Hf6Co4SiGe5 (Cm) by hybrid DFT (HSE06) → cell volume per atom 15.7 A^3/atom
Mo1.476Nb0.524C (P-31m), random alloy by DFT (r2SCAN) → cell volume per atom 12.8 A^3/atom
Ba2MgCd3Ge4 (C222) by DFT-PBEsol → cell volume per atom 24.1 A^3/atom
CuO (P4_2/mmc), uniaxial strain ∥ [001]: -1.2% by DFT (LDA) → cell volume per atom 10.3 A^3/atom [observed: unstrained CuO (C2/c): volume 9.85 Å³/atom (diffraction)]
cubic BaTiO3 (Pm-3m) by DFT (r2SCAN) → cell volume per atom 12.7 A^3/atom [observed: volume 13.14 Å³/atom (298 K, diffraction)]
Si3CGe2 (I-4m2) by r²SCAN+rVV10 → cell volume per atom 17.0 A^3/atom
MnBe6C2N2 (R-3m) by DFT (r2SCAN) → cell volume per atom 7.3 A^3/atom
C6H4BrNO3 (P2_1/c), external pressure of 2 GPa by r²SCAN+rVV10 → cell volume per atom 10.4 A^3/atom [observed: C6H4BrNO3 (P21/c) at ambient pressure: volume 12.58 Å³/atom (293 K, diffraction)]
ordered Sn0.6Si0.3Ge0.1 (R3m) by DFT (r2SCAN) → cell volume per atom 29.1 A^3/atom
La4Cu6MnS10 (P-1) by HSE06+D3 (remark: D3 may have made this false) → cell volume per atom 18.6 A^3/atom [observed: volume 19.36 Å³/atom (diffraction)]
t-ZrO2, biaxial ε_∥ = -2%, (100) plane by PET-MAD-S 1.6 (machine-learned potential) → cell volume per atom 11.0 A^3/atom [observed: unstrained ZrO2 (P42/nmc): volume 11.13 Å³/atom (diffraction)]
TlIn4I5 (Immm) by DFT (r2SCAN) → cell volume per atom 42.7 A^3/atom
Tl2BiP2S7 (C2/c) by OFR2 → cell volume per atom 25.6 A^3/atom [observed: volume 25.30 Å³/atom (175 K, diffraction)]
SrC2-II (C2/c) by DFT-PBEsol → cell volume per atom 18.6 A^3/atom [observed: volume 19.25 Å³/atom (diffraction)]
RaSr2Se3 (P-3m1) by PET-MAD-S 1.6 (machine-learned potential) → cell volume per atom 33.8 A^3/atom
Ag3PdBr6Cl2 (C2/m) by r²SCAN+rVV10 → cell volume per atom 25.4 A^3/atom
AuS2Br (C2221) by PET-OMat-S+D3(BJ) (machine-learned potential) → cell volume per atom 25.9 A^3/atom
K3V5S10 (P1) by DFT (r2SCAN) → cell volume per atom 21.7 A^3/atom
NaAuS2 (P4/mbm) by PET-MAD-S 1.6+D3(BJ) (machine-learned potential) → cell volume per atom 20.6 A^3/atom
PdSe (P6_3/mmc) by DFT (r2SCAN) → cell volume per atom 18.4 A^3/atom [observed: PdSe (P42/mbc): volume 19.50 Å³/atom (153 K, diffraction)]
Rb4BiF (Cmcm) by r²SCAN+rVV10 → cell volume per atom 38.0 A^3/atom
Ir2AgZn3 (Cmmm) by DFT (r2SCAN) → cell volume per atom 14.0 A^3/atom
Mg2Si (Fm-3m) by r²SCAN0 → cell volume per atom 21.1 A^3/atom [observed: volume 21.22 Å³/atom (diffraction)]
Cd4SSe2Te (P-4m2) by DFT (r2SCAN) → cell volume per atom 29.4 A^3/atom
Zr2NiRh5 (Pbam) by DFT (r2SCAN) → cell volume per atom 14.8 A^3/atom
Ba3Nb4O12 (P4/mmm) by hybrid DFT (HSE06) → cell volume per atom 13.8 A^3/atom
Sc6O6SeS2 (P-31m) by DFT (r2SCAN) → cell volume per atom 13.9 A^3/atom
La2FeCo (R3m) by r²SCAN+rVV10 → cell volume per atom 25.9 A^3/atom
Rh2Co3Ni (C2/m), -1% uniaxial strain along [001] by DFT (r2SCAN) → cell volume per atom 12.0 A^3/atom
Rh2Ir (Cmcm) by DFT (r2SCAN) → cell volume per atom 13.9 A^3/atom
KCdICl2 (Cmcm) by r²SCAN+rVV10 → cell volume per atom 30.6 A^3/atom
Cs2NaAlBr3F3 (Fmm2) by PET-MAD-S 1.6 (machine-learned potential) → cell volume per atom 27.3 A^3/atom